Calculated properties

Crystal; Space group; Case; observed; Theory; Remark; Result
AgCuSn2; Pmm2; -; -; MACE-MPA-0 (machine-learned potential); -; V/N 21.8 A^3/atom
FeCrO₄(OH); P1̄; -; -; r2SCAN+U; -; calculated minimum direct band gap 2.20 eV
CaCuH₃; Pm3̄m; -; -; DFT-PBE; -; V/N 9.5 A^3/atom
ordered Cs₀.₅K₀.₅MgF₃; P4/mmm; -; -; DFT-r2SCAN; -; enthalpy of formation -3.52 eV per atom
LiVO(PO4); Pnma; -; -; DFT-r2SCAN; -; magnetization M 0.00 μ_B/atom
Lu₂CI; P6₃/mmc; -; -; DFT-r2SCAN; -; "density 9.76 g/cm³; energy relative to competing phases 21 meV atom⁻¹; E_coh per atom 5.26 eV per atom; N(EF) 0.52 per eV per atom"
Na₃TiOF₅; P2₁; -; -; DFT-r2SCAN; -; low-frequency dielectric constant 8.6
strontium sulfate; F4̄3m; -; -; DFT-r2SCAN; -; magnetization M 0.00 μ_B/atom
ordered AlSb₀.₂₅As₀.₇₅; I4̄2m; -; -; GFN1-xTB (tight binding); -; "C44 32.69 GPa; VRH Poisson's ratio 0.340; theoretical Vickers hardness (Hv, empirical model) 3.713 GPa; longitudinal acoustic velocity (polycrystalline average) 4.924 km s⁻¹; transverse acoustic velocity vT in polycrystalline form 2.425 km s⁻¹; θD from elastic constants 286.9 K"
defect stannite HgIn₂Te₄; -; -; band gap = 0.9 eV (defect stannite, single crystal, 300 K, direct, E perpendicular to c, electroreflectance); DFT-HSE06; -; calculated minimum direct band gap 1.18 eV
AlB2-type magnesium diboride; -; -; plasma energy = 6.3 eV (in the basal plane, 295 K, ellipsometry and reflectivity), plasma energy = 6.3 eV (roughly, along c, from the spectral weight below 1.7 eV, at room temperature, by ellipsometry and reflectivity, on a single crystal); DFT-PBEsol; -; "electronic density of states near the Fermi level (within about 0.2 eV) 0.233 states/eV per atom; average electron speed at the Fermi level 8.416 10⁵ m/s; unscreened plasma energy averaged over polarisation directions 7.112 eV; ωp (basal plane) 7.242 eV; intraband plasma frequency ωp (E ∥ c) 6.844 eV; ρ0λ averaged over transport directions 8.989 10⁻¹⁶ Ω m²"
arsenic trioxide; Pnma; -; As2O3 (P21/c): volume = 16.34 Å³/atom (298 K, diffraction); r2SCAN+D4; -; V/N 14.1 A^3/atom
CsBiCoO₄; P6₃; -; -; r2SCAN+U; -; magnetization M 0.00 μ_B/atom
HfZrSi2S2; P4mm; -; -; DFT-PBEsol; -; "unit-cell parameter a 3.515 Å; c-axis lattice parameter 7.958 Å"
Hf₇ZrCN₇; P1; neutral N-site vacancy (site 6 of 7), 32-atom host supercell; -; DFT-PBEsol; -; electronic density of states near the Fermi level (within about 0.4 eV) 0.256 states/eV per atom
LaBi₂O₄Cl; R3̄m; -; -; DFT-r2SCAN; -; V/N 18.2 A^3/atom
W2SSe3; Pmn21; sheet, 1 layer; -; r2SCAN+D3(BJ); -; cleavage energy Ecl 0.46 J/m2
HfSTe; -; freestanding sheet, two monolayers in the same orientation, sulfur above hafnium; -; PBE+D3(BJ); doubtful: the gap is so narrow that the bands may be crossed or inverted; calculated energy band gap 0.03 eV
CsSb2I7; Fmm2; -; -; r2SCAN+rVV10; -; "electron DOS mass 0.40 m_e; electron effective mass in the lightest direction 0.14 m_e; effective electron mass mn* in the direction of largest mass 2.81 m_e; splitting between the lowest and next conduction bands at the conduction band minimum 0.22 eV; hole density-of-states effective mass 0.55 m_e; lowest hole effective mass in any crystal direction 0.28 m_e"
double perovskite Cs2AgInBr6; Fm-3m; -; -; r2SCAN+rVV10; -; V/N 32.9 A^3/atom
SrGeF₄; P4/nmm; -; -; DFT-r2SCAN; -; enthalpy of formation -3.20 eV per atom
ScAgSn; F4̄3m; -; -; DFT-PBEsol; -; enthalpy of formation -0.49 eV per atom
Au₃Pb; Pm3̄m; in the Pd₃Pb lattice; -; DFT-r2SCAN; -; electronic density of states near the Fermi level (within about 0.2 eV) 0.312 states/eV per atom
chalcopyrite lithium gallium telluride; I4̄2d; -; -; DFT (LDA); -; enthalpy of formation -0.59 eV per atom